Within r2SCAN+U, CaBiCr2O6 (space group Pmn2_1) is found to have a density of states at the Fermi level of 0.16 per eV per atom. La4GaAsSe2 (space group P2/m) was studied in r2SCAN+rVV10, where its V_zz at the Ga nucleus equals 6.67 ×10²¹ V/m², its EFG asymmetry parameter η at the Ga site equals 0.04, its modulus of the gallium nuclear quadrupole coupling e²Qq/h equals 27.6 MHz, its highest-frequency Ga NQR line equals 13.8 MHz, its V_zz at the As nucleus equals 1.79 ×10²¹ V/m² and its EFG asymmetry parameter η at the As site equals 0.02. full-Heusler Ni2MnSn was studied in optB88-vdW, where its magnetic moment equals 1.00 μB/atom. As measured, it has a saturation moment per atom of 1.012 μB (saturation magnetisation). Pr2SiO4(CN2) (space group P-1) (T/K = 300) was studied in DFT (r2SCAN), where its wavenumber below which vibrational modes carry 50% of the heat current equals 54 1/cm and its wavenumber below which vibrational modes carry 90% of the heat current equals 214 1/cm.